{"compound": "Ta2Cr4Zn3N3", "space_group": "C2/c", "method": "r²SCAN", "E_hull [meV/atom]": 163, "cohesive energy per atom [eV/atom]": 4.53, "Fermi-level density of states [per eV per atom]": 0.37, "Sommerfeld constant without mass enhancement [mJ/(mol K²)]": 10.6, "volumetric mass density [g/cc]": 9.65, "DFT+SOC formation energy [eV/atom]": -0.474}
{"compound": "Li6AuSn", "space_group": "R-3m", "method": "r²SCAN", "E_hull [meV/atom]": 12, "cohesive energy per atom [eV/atom]": 2.43, "Fermi-level density of states [per eV per atom]": 0.25, "Sommerfeld constant without mass enhancement [mJ/(mol K²)]": 4.72, "volumetric mass density [g/cc]": 4.46, "DFT+SOC formation energy [eV/atom]": -0.410}
{"compound": "Hf3Ni2Cu3", "space_group": "P-62m", "method": "r²SCAN", "E_hull [meV/atom]": 61, "cohesive energy per atom [eV/atom]": 5.28, "Fermi-level density of states [per eV per atom]": 0.57, "Sommerfeld constant without mass enhancement [mJ/(mol K²)]": 10.72, "volumetric mass density [g/cc]": 11.41, "DFT+SOC formation energy [eV/atom]": -0.281}
{"compound": "Ca2MgFeO6", "space_group": "C2/m", "method": "r²SCAN+U", "E_hull [meV/atom]": 109, "Fermi-level density of states [per eV per atom]": 0.41, "Sommerfeld constant without mass enhancement [mJ/(mol K²)]": 9.5, "volumetric mass density [g/cc]": 3.92}
{"compound": "Ni2HfAl", "space_group": "P63/mmc", "experiment": "Ni2HfAl (Fm-3m): formation enthalpy = -232.8 kJ/mol (high-temperature direct synthesis calorimetry); Ni2HfAl (Heusler, Fm-3m): Sommerfeld coefficient = 10.848 mJ/(mol K²)", "method": "r²SCAN", "E_hull [meV/atom]": 0.0, "cohesive energy per atom [eV/atom]": 5.47, "Fermi-level density of states [per eV per atom]": 0.61, "Sommerfeld constant without mass enhancement [mJ/(mol K²)]": 5.76, "volumetric mass density [g/cc]": 9.44, "DFT+SOC formation energy [eV/atom]": -0.656}
{"compound": "La5Pt2", "space_group": "C2/c", "method": "r²SCAN", "E_hull [meV/atom]": 16, "cohesive energy per atom [eV/atom]": 5.22, "Fermi-level density of states [per eV per atom]": 1.09, "Sommerfeld constant without mass enhancement [mJ/(mol K²)]": 17.92, "volumetric mass density [g/cc]": 8.13, "DFT+SOC formation energy [eV/atom]": -0.777}
{"compound": "Gd2Re2C3", "space_group": "C2/m", "method": "r²SCAN", "E_hull [meV/atom]": 0.0, "cohesive energy per atom [eV/atom]": 6.94, "Fermi-level density of states [per eV per atom]": 0.35, "Sommerfeld constant without mass enhancement [mJ/(mol K²)]": 5.74, "volumetric mass density [g/cc]": 11.78, "DFT+SOC formation energy [eV/atom]": -0.352}
{"compound": "Y2PtSe", "space_group": "Cmcm", "method": "r²SCAN", "E_hull [meV/atom]": 22, "cohesive energy per atom [eV/atom]": 5.80, "Fermi-level density of states [per eV per atom]": 0.64, "Sommerfeld constant without mass enhancement [mJ/(mol K²)]": 6.04, "volumetric mass density [g/cc]": 8.03, "DFT+SOC formation energy [eV/atom]": -1.680}
{"compound": "Cu3Ag", "space_group": "P4/nmm", "method": "r²SCAN", "E_hull [meV/atom]": 57, "cohesive energy per atom [eV/atom]": 3.58, "Fermi-level density of states [per eV per atom]": 0.29, "Sommerfeld constant without mass enhancement [mJ/(mol K²)]": 2.72, "volumetric mass density [g/cc]": 9.59}
{"compound": "SrAuIn2", "space_group": "Cmcm", "method": "r²SCAN", "E_hull [meV/atom]": 5, "cohesive energy per atom [eV/atom]": 3.14, "Fermi-level density of states [per eV per atom]": 0.31, "Sommerfeld constant without mass enhancement [mJ/(mol K²)]": 2.92, "volumetric mass density [g/cc]": 8.37, "DFT+SOC formation energy [eV/atom]": -0.649}
{"compound": "RhZn3", "space_group": "P63/mmc", "method": "r²SCAN", "E_hull [meV/atom]": 30, "cohesive energy per atom [eV/atom]": 2.82, "Fermi-level density of states [per eV per atom]": 0.36, "Sommerfeld constant without mass enhancement [mJ/(mol K²)]": 3.40, "volumetric mass density [g/cc]": 9.24}
{"compound": "RuIr3Si2", "space_group": "Pmc21", "method": "r²SCAN", "E_hull [meV/atom]": 67, "cohesive energy per atom [eV/atom]": 6.67, "Fermi-level density of states [per eV per atom]": 0.40, "Sommerfeld constant without mass enhancement [mJ/(mol K²)]": 5.64, "volumetric mass density [g/cc]": 15.25, "DFT+SOC formation energy [eV/atom]": -0.479}